{"formula": "GaGeLi", "sg": "F-43m, #216", "xc": "GGA-PBEsol", "lowest zone-centre optic mode frequency (negative when imaginary) [cm^-1]": 216.5, "direction-averaged CLTE at room temperature [ppm/°C]": 17.07, "Grüneisen parameter at room temperature": 1.307, "heat capacity at room temperature under constant pressure [J/(mol K)]": 69.51, "absolute entropy at 298.15 K [J/(mol K)]": 88.17}
{"formula": "H2IrLaSi", "sg": "P63/mmc, #194", "case": "element: H", "xc": "PET-MAD, harmonic (on a structure that the potential relaxed and DFT didn't)", "ω_upper/ω_lower of the lowest phonon gap (MLIP, 1 if none)": 1.38, "EZP (ML potential) [meV/atom]": 97.3, "S_vib (298 K, MLIP) [J/(mol K)]": 118.5, "harmonic phonon heat capacity at 298 K calculated with a machine-learned potential [J/(mol K)]": 83.0, "hydrogen phonon band centre from a machine-learned interatomic potential [cm^-1]": 1083, "rms displacement of H along one axis at 298 K from a machine-learned potential [angstrom]": 0.153}
{"formula": "CuAu-ordered Ga0.5Al0.5N", "xc": "GGA-PBEsol", "lowest zone-centre optic mode frequency (negative when imaginary) [cm^-1]": 251.5, "direction-averaged CLTE at room temperature [ppm/°C]": 3.416, "Grüneisen parameter at room temperature": 0.796, "heat capacity at room temperature under constant pressure [J/(mol K)]": 33.12, "absolute entropy at 298.15 K [J/(mol K)]": 26.82}
{"formula": "BeTe", "sg": "F-43m", "case": "at 2 GPa", "xc": "LDA", "direction-averaged CLTE at room temperature [ppm/°C]": 5.966, "Grüneisen parameter at room temperature": 0.813, "heat capacity at room temperature under constant pressure [J/(mol K)]": 40.22, "absolute entropy at 298.15 K [J/(mol K)]": 50.78, "experiment": "BeTe (F-43m) at ambient pressure: linear thermal expansion coefficient 7.66 10⁻⁶/K (300 K, handbook value)"}
{"formula": "GeHfIr", "sg": "Pnma, #62", "case": "element: Ge", "xc": "a learned potential, harmonic, on a structure that the potential relaxed and DFT didn't", "ω_upper/ω_lower of the lowest phonon gap (MLIP, 1 if none)": 1.28, "EZP (ML potential) [meV/atom]": 28.3, "S_vib (298 K, MLIP) [J/(mol K)]": 108.0, "germanium phonon band centre from a machine-learned interatomic potential [cm^-1]": 219, "rms displacement of Ge along one axis at 298 K from a machine-learned potential [angstrom]": 0.065}
{"formula": "monoclinic Co2NiSe4", "case": "double counting: fixed, kelvin: 600", "xc": "PBEsol+DMFT at 600 K with a fixed double counting", "minimum of the magnetic-ion character at the VBM and at the CBM (DMFT, 0 if gapless or if the gap is set by a wide band) [%]": 0.0, "electronic heat capacity coefficient by DMFT [mJ/(mol K²)]": 16.1}
{"formula": "rock-salt RbCl", "sg": "Fm-3m", "xc": "PET-OMAD-S (machine-learned potential)", "direction-averaged CLTE at room temperature [ppm/°C]": 37.43, "Grüneisen parameter at room temperature": 1.565, "heat capacity at room temperature under constant pressure [J/(mol K)]": 51.62, "absolute entropy at 298.15 K [J/(mol K)]": 95.90, "experiment": "linear thermal expansion coefficient 38.13 10⁻⁶/K (powder, 293 to 463 K, X-ray diffraction), Grüneisen parameter 0 (rocksalt, low-temperature limit), heat capacity 51.6 J/(mol K) (rock salt, 298 K), standard entropy 95.9 J/(mol K) (B1, 298.15 K)"}
{"formula": "CGd2La4Pb2", "sg": "I4/mmm, #139", "xc": "r2SCAN+rVV10, quasi-harmonic to first order, at constant pressure", "heat capacity at constant pressure at room temperature (r2SCAN) [J/(mol K)]": 223.2}
{"formula": "KOH·2H2O", "sg": "P4mm, #99", "xc": "PBEsol, quasi-harmonic to first order, at constant pressure, with the electrons' part, if any", "heat capacity at constant pressure at 300 K by PBEsol [J/(mol K)]": 119.7}
{"formula": "calcium diantimonide", "sg": "P21/m, #11", "xc": "PBEsol with the coupling to phonons", "electronic specific heat coefficient γ [mJ/(mol K²)]": 2.87, "experiment": "Sommerfeld coefficient 1.779 mJ/(mol K²) (from 0.55 to 4 K, by heat capacity, on a single crystal)"}
{"formula": "LiTe2Y", "sg": "R-3m, #166", "xc": "GGA-PBEsol", "heat capacity at room temperature under constant pressure [J/(mol K)]": 99.32, "absolute entropy at 298.15 K [J/(mol K)]": 162.00, "long-wavelength index of refraction (isotropic average)": 3.024}
{"formula": "D022 TaAl3", "sg": "I4/mmm", "xc": "GGA-PBEsol", "direction-averaged CLTE at room temperature [ppm/°C]": 8.781, "Grüneisen parameter at room temperature": 1.563, "heat capacity at room temperature under constant pressure [J/(mol K)]": 89.28, "absolute entropy at 298.15 K [J/(mol K)]": 96.16, "experiment": "linear thermal expansion coefficient 11.7 10⁻⁶/K"}
{"formula": "Au2Sc", "sg": "I4/mmm, #139", "xc": "GGA-PBEsol", "absolute entropy at 298.15 K [J/(mol K)]": 121.47}
{"formula": "antiperovskite Ti3InC", "sg": "Pm-3m", "xc": "GGA-PBEsol", "lowest zone-centre optic mode frequency (negative when imaginary) [cm^-1]": 169.2, "direction-averaged CLTE at room temperature [ppm/°C]": 6.783, "Grüneisen parameter at room temperature": 1.356, "heat capacity at room temperature under constant pressure [J/(mol K)]": 107.30, "absolute entropy at 298.15 K [J/(mol K)]": 121.95}
{"formula": "HInS2", "sg": "Pmn21, #31", "xc": "a learned potential, harmonic, at constant volume, on a structure that the potential relaxed and DFT didn't", "harmonic phonon heat capacity at 298 K calculated with a machine-learned potential [J/(mol K)]": 77.6}
{"formula": "GeNa5O12P3", "sg": "R32, #155", "xc": "PET-MAD, harmonic, on a structure that the potential relaxed and DFT didn't", "ω_upper/ω_lower of the lowest phonon gap (MLIP, 1 if none)": 1.04, "EZP (ML potential) [meV/atom]": 79.9, "S_vib (298 K, MLIP) [J/(mol K)]": 414}